DFT results

When orthorhombic WMo2Pt (Amm2) is calculated with PET-MAD-S 1.6 (machine-learned potential), the mean atomic volume is 15.6 Å³ per atom. When CsHoZnTe3 (Cmcm) is calculated with BLYP, the mean atomic volume is 40.6 Å³ per atom. Experimentally, CsHoZnTe3 (Cmcm) has a volume of 35.31 Å³/atom (153 K, diffraction). We ran r2SCAN meta-GGA on orthorhombic Sc3CSb (Cmcm) and found that its mean atomic volume is 19.0 Å³ per atom. We ran r2SCAN meta-GGA on rhombohedral Ir3Ni2 (R-3m) and found that its mean atomic volume is 13.0 Å³ per atom. When rhombohedral CdZnAl4O8 (R3m) is calculated with PET-MAD-S 1.6 (machine-learned potential), the mean atomic volume is 10.1 Å³ per atom. We ran r2SCAN meta-GGA on tetragonal ThRu2Ge2 (I4/mmm) and found that its mean atomic volume is 18.2 Å³ per atom. When orthorhombic TlNbB2O6 (Pna21) is calculated with r2SCAN meta-GGA, the mean atomic volume is 13.7 Å³ per atom. In the lab, TlNbB2O6 (Pna21) shows a volume of 13.69 Å³/atom (diffraction). When tetragonal Zn3SnTe4 (I-42m) is calculated with DFT-LDA, the mean atomic volume is 30.9 Å³ per atom. When orthorhombic Li3Pb2Cl7 (Cmc21) is calculated with r2SCAN+rVV10, the mean atomic volume is 24.1 Å³ per atom. When rhombohedral Ga5N3As2 (R3m) is calculated with PET-OMat-S (machine-learned potential), the mean atomic volume is 16.0 Å³ per atom. We ran r2SCAN meta-GGA on orthorhombic Mg3PtZn (Pmmn) and found that its mean atomic volume is 18.4 Å³ per atom. When rhombohedral LaMo6Te8 (R-3) is calculated with r2SCAN+rVV10, the mean atomic volume is 25.1 Å³ per atom. We ran DFT (PBEsol) on monoclinic KGaSe2 (C2/c) (+2.4% isotropic strain within the (001) plane) and found that its mean atomic volume is 30.4 Å³ per atom. When rhombohedral ZnFeInO4 (R3m) is calculated with r2SCAN+U, the mean atomic volume is 11.9 Å³ per atom. When tetragonal Ir3Cu (P4/mmm) is calculated with r2SCAN meta-GGA, the mean atomic volume is 13.6 Å³ per atom. When tetragonal Co4Ag3 (I4/mmm) is calculated with EAM (force field), the mean atomic volume is 13.8 Å³ per atom. When rhombohedral KErIn2I6 (R3) is calculated with r2SCAN+rVV10, the mean atomic volume is 44.0 Å³ per atom. When rhombohedral LiUO3 (R3c) is calculated with r2SCAN+U, the mean atomic volume is 12.8 Å³ per atom. When tetragonal Mg4Ga7AlSn4N16 (I-4) is calculated with r2SCANh, the mean atomic volume is 12.4 Å³ per atom. We ran r2SCAN meta-GGA on tetragonal CsLiZnS2 (I-4m2) and found that its mean atomic volume is 23.2 Å³ per atom. We ran r2SCAN meta-GGA on monoclinic bichromate of potash (K2Cr2O7) (C2/c) and found that its mean atomic volume is 16.1 Å³ per atom. As measured, K2Cr2O7 (C2/c) has a volume of 16.30 Å³/atom (293 K, diffraction). When tetragonal HfNbIn (I4mm) is calculated with HSE03, the mean atomic volume is 20.5 Å³ per atom. We ran HSE06 hybrid DFT on CrNi2 (P63/mmc) (remark: doubtful: the cell isn't fully relaxed) and found that its mean atomic volume is 11.2 Å³ per atom. We ran r2SCAN meta-GGA on K4GaB3C4 (Imm2) and found that its mean atomic volume is 13.1 Å³ per atom.